Simulation summary

r2SCAN run on Al₂GaCo (space group C2/m), spin-unpolarized finished: volume per atom = 14 Å3/atom
r2SCAN run on SrNiPb2 (space group Cmcm), at 4.5 GPa finished: calculated bandgap = 0.0 eV
r2SCAN+SOC run on Y2RuFeSi2 (space group P-4m2), Ge substituting for Si, 1 in 8 finished: DOS near EF (about ±0.4 eV) = 0.702 states/eV per atom
r2SCAN+rVV10 run on cubic PbTiO₃(110)/ScAl₃N₄(010) [wurtzite (11-20)] interface finished: work of separation W_sep = 2.11 J/m2, shortest nearest-neighbor distance across the interface = 1.75 Å, interface dipole = 0.17 eV
r2SCAN+rVV10 run on AlInSr₂Se₅ (space group Cmc2₁) finished: calculated direct gap Eg^dir = 1.78 eV
r2SCAN run on Pt9Cu2In (space group P4/mmm) finished: plasma energy = 4.68 eV, RMS Fermi velocity = 3.89 ×10⁵ m/s, electrical resistivity times electron MFP = 9.70 ×10⁻¹⁶ Ω m², minimum unscreened plasma frequency = 4.18 eV, plasma frequency along the direction where it is highest = 4.91 eV, best-axis ρλ = 8.77 ×10⁻¹⁶ Ω m²
r2SCAN+rVV10 shifted to the HSE06 gap run on C₁₈H₂₀N₄ (space group P-1) finished: lowest photon energy with direct absorption coefficient α_dir ≥ 1 μm⁻¹ = 4.56 eV, calculated onset energy in excess of the band gap Eg = 0.39 eV, lowest photon energy with direct absorption coefficient α_dir ≥ 10 μm⁻¹ = 4.65 eV, direct optical absorption coefficient α at λ = 589 nm = 0.00 per μm, maximum theoretical PV efficiency for a 0.5-micrometer-thick absorber (direct absorption only) = 0.0 %
r2SCAN+rVV10 run on P63/mmc Ti2GaC(0001) on F-43m BAs(110) finished: shortest nearest-neighbor distance across the interface = 2.20 Å, interface dipole = -0.0329 eV
r2SCAN run on CuRhAsO6 (space group P-31c), at 300 K finished: lattice thermal conductivity κL = 7.9 W m-1 K-1, isotope-pure lattice thermal conductivity (LTC) = 7.9 W m-1 K-1, polycrystalline lattice thermal conductivity (100 nm grain size) = 6.1 W m-1 K-1, thermal diffusivity α (lattice only) = 2.6 mm²/s, constant-volume volumetric heat capacity ρc_v = 3.05 MJ/(m³ K), heat-capacity-weighted phonon–phonon linewidth in per cent of frequency = 2.0
r2SCAN+rVV10 run on AlHgSbTe (space group R3m) finished: volumetric mass density = 6.26 g cm⁻³, energy relative to the most stable decomposition products = 42 meV atom⁻¹, E_coh = 2.66 eV/atom
PBEsol run on Al₅Co₂ (space group P6₃/mmc) finished: magnetization M = 0.0 Bohr magnetons per atom
r2SCAN+U shifted to the HSE06 gap run on monoclinic FePO₄ finished: n(589 nm) at 13° from the a axis = 1.76, refractive index along the b axis at 589 nm = 1.79, refractive index (589 nm, 44° from c) = 1.79 [experiment: FePO4 (phase not stated): refractive index = 1.77 (at 589 nm, greatest principal value)]
r2SCAN+U run on PuS₂O₈ (space group R3) finished: magnetization M = 0.4 Bohr magnetons per atom
r2SCAN run on Cu₂Ni₅Mo (space group I4/mmm) finished: unscreened Drude plasma frequency ħω_p = 3.37 eV, lowest plasmon frequency = 11.05 eV, −ε1/ε2 at 633 nm = 0.34, solar absorptance αs (opaque) = 32 %, visible light transmittance of a 10 nm film = 12 %, hyperbolic spectral bandwidth Δ(ħω) = 0.00 eV
r2SCAN run on BaB₆ (space group Pm-3m), (100) slab, Ba termination above B finished: E_vac − EF = 2.2 eV [experiment: work function = 3.4 eV ((100) face, 300 K, field-emission retarding potential)]
r2SCAN with HSE06 band edges run on CaF2 (space group Fm-3m), O on F's site finished: E_ZPL (electron capture, initial charge 0) = 5.29 eV, dFC (electron capture, initial charge state 0) = 1.95 eV, mean phonon energy ħω for electron capture at q = 0 = 43 meV, S (Huang–Rhys, lower bound) for e⁻ capture at q = 0 = 45.8, classical electron capture barrier for charge state 0 = 1.43 eV, PL peak position for radiative electron capture by the 0 charge state = 3.34 eV